Computed values

Within DFT (r2SCAN), Cu2YBaO5 (space group P4/mmm) is found to have a Curie Weiss temperature of -184 K.
Mg4PdSn (space group C2/c) was studied in DFT (r2SCAN), where its formation energy equals -0.3 eV/atom.
Within r2SCAN+rVV10, Al3Te3I (space group Pnma) (for T = 300 K) is found to have a median speed (heat carriers along the worst direction) of 0.91 km/s and a median lifetime (heat carriers along the worst direction) of 27 ps.
SnPb3Te4 (space group P4/mmm) was studied in HSE06 + spin-orbit coupling, where its undoped Seebeck coefficient with scattering by density of states (300 K) equals -58 μV/K, its undoped Seebeck coefficient with scattering by density of states (600 K) equals -59 μV/K and its undoped Seebeck coefficient with scattering by density of states (900 K) equals -55 μV/K.
B13Co65Fe15Ta7 metallic glass was studied in DFT (r2SCAN) (remark: a learned potential made the glass), where its density equals 9.35 g/cm³.
Within DFT (r2SCAN), Cu3Au-type RhMn3 is found to have a magnetic moment of 1.0 μB/atom.
the cubic Gd2O3(110)/trigonal Te(10-10) heterojunction was studied in r2SCAN+rVV10 with HSE06 band edges (remark: 4f levels left out), where its valence offset (film less substrate) equals -2.18 eV and its conduction offset (film less substrate) equals 2.79 eV.
β-quartz silica (uniaxially strained by +2.4% along [0001], zero transverse strain) was studied in PBEsol+D3(BJ), where its calculated smallest direct gap equals 5.680 eV. In experiments on unstrained SiO2 (P42/mnm), the optical gap is 8.75 eV (single crystal, 290 K, optical absorption threshold).
perovskite samarium scandate was studied in rev-vdW-DF2, where its formation energy equals -3.7 eV/atom.
YNbO4 (yttrium niobate) (space group I41/amd) was studied in DFT (r2SCAN), where its electron self-trapping energy equals 0.58 eV, its depth of the self-trapped electron's level equals 1.80 eV and its depth of the level of an electron self-trapped on Nb equals 1.80 eV.
antifluorite K2Te(111) with a body-centered tetragonal In(101) overlayer was studied in r2SCAN+rVV10, where its shortest distance across equals 3.31 Å and its interface dipole equals 1.99 eV.
Within r2SCAN+rVV10 with HSE06 band edges, R-3c Al2O3(01-12) on R-3m CdCN2(01-12) is found to have a valence offset (film less substrate) of -1.58 eV and a conduction offset (film less substrate) of 3.02 eV.